Simulation summary

When CdIn2SiO6 [R-3] is calculated with HSE06, the volume per atom is 11.4 A^3/atom.

We ran r2SCAN on CrCo$_{5}$ [Cm] and found that its volume per atom is 10.9 A^3/atom.

When a statistically disordered mixed crystal of Pd$_{1-x}$Rh$_{x}$ (x = 0.746) [Fm-3m] is calculated with r2SCAN, the volume per atom is 14.0 A^3/atom.

When Ga$_{8}$Ti$_{8}$O$_{27}$S [P1] is calculated with HSE06, the volume per atom is 12.9 A^3/atom.

We ran r2SCAN+rVV10 on Zn$_{2}$HgSe$_{2}$Te [Cm] and found that its volume per atom is 26.3 A^3/atom.

When Hf3SSeTe4 [P3m1] (external pressure of 4 GPa) is calculated with rev-vdW-DF2, the volume per atom is 25.1 A^3/atom.

We ran r2SCAN+rVV10 on C$_{9}$H$_{10}$Cl$_{2}$N$_{2}$ [P-1] and found that its volume per atom is 10.0 A^3/atom. As measured, C9H10Cl2N2 (P-1) has a volume of 10.64 Å³/atom (295 K, diffraction).

When NiPtGe$_{4}$ [P2/m] (SL with (m, n) = (1, 1)) is calculated with SG4, the volume per atom is 16.1 A^3/atom.

When In$_{2}$Ga$_{2}$SeS$_{2}$Te [Cm] is calculated with rVV10, the volume per atom is 27.9 A^3/atom.

When zinc-blende CdTe [F-43m] (uniaxial strain ∥ [111]: -0.5%) is calculated with PBEsol, the volume per atom is 34.3 A^3/atom. When unstrained CdTe (F-43m) is measured, the volume is 34.01 Å³/atom (diffraction).

We ran rev-vdW-DF2 on 6R-TaS2 [R3m] (-1.6% uniaxial strain along [1-100]) and found that its volume per atom is 18.8 A^3/atom. When unstrained TaS2 (Fmm2) is measured, the volume is 35.06 Å³/atom (diffraction).

We ran r2SCAN+rVV10 on Cs$_{4}$SiS$_{4}$ [P4$_{2}$/nmc] and found that its volume per atom is 34.9 A^3/atom.

We ran rVV10 on HfMoSe3Te [Pm] and found that its volume per atom is 24.5 A^3/atom.

When Ta4NiAs [I422] is calculated with r2SCAN, the volume per atom is 16.0 A^3/atom.

We ran LDA on skutterudite CoAs$_{3}$ and found that its volume per atom is 16.5 A^3/atom. When it is measured, the volume is 17.20 Å³/atom (diffraction).

We ran r2SCAN on BaAg$_{9}$Zn$_{3}$ [C2/m] and found that its volume per atom is 18.8 A^3/atom.

We ran r2SCAN on Sn$_{2}$AsS [R-3m] and found that its volume per atom is 23.9 A^3/atom.

When K$_{2}$Cu$_{5}$Te$_{5}$ [Cmcm] is calculated with r2SCAN+rVV10, the volume per atom is 25.1 A^3/atom.

When AgZnMn$_{4}$Se$_{8}$ [F-43m] is calculated with r2SCAN, the volume per atom is 21.9 A^3/atom.

We ran r2SCAN on BaSi$_{7}$P$_{10}$ [P1] and found that its volume per atom is 20.7 A^3/atom.

When CaIn$_{2}$TiO$_{6}$ [R3] is calculated with LDA+U, the volume per atom is 12.2 A^3/atom.

We ran r2SCAN on ZnH$_{2}$P$_{2}$O$_{7}$ [C2/c] and found that its volume per atom is 10.1 A^3/atom.

We ran HSE06 on KSmSe2 [R-3m] (at 0.5 GPa) and found that its volume per atom is 30.7 A^3/atom.

When TiNi$_{6}$Si [Fm-3m] is calculated with r2SCAN, the volume per atom is 10.9 A^3/atom.

When LaYTe$_{4}$S$_{2}$ [Amm2] is calculated with r2SCAN+rVV10, the volume per atom is 27.7 A^3/atom.

When Sn$_{4}$SiGe$_{3}$ [R3m] is calculated with MS0, the volume per atom is 28.3 A^3/atom.

We ran r2SCAN on pavonite (AgBi$_{3}$S$_{5}$) and found that its volume per atom is 25.0 A^3/atom. When AgBi3S5 (C2/m) is measured, the volume is 24.46 Å³/atom (diffraction).

We ran PET-MAD-S 1.6 (machine-learned potential) on TaNb$_{2}$Si$_{6}$ [I2$_{1}$2$_{1}$2$_{1}$] (I212121 site ordering, fraction of unlike pairs = 33%) and found that its volume per atom is 14.4 A^3/atom.

When Cs2Mg3W4O16 [I-42d] is calculated with r2SCAN+U, the volume per atom is 19.1 A^3/atom.

We ran r2SCAN on Sc$_{4}$AlC$_{2}$S [P-6m2] and found that its volume per atom is 16.6 A^3/atom.

When K$_{2}$NaTaTe$_{4}$ [I-42m] is calculated with r2SCAN+rVV10, the volume per atom is 35.4 A^3/atom.

When Rb$_{2}$Na$_{4}$ZnSn$_{2}$ [C2/m] is calculated with r2SCAN, the volume per atom is 34.5 A^3/atom.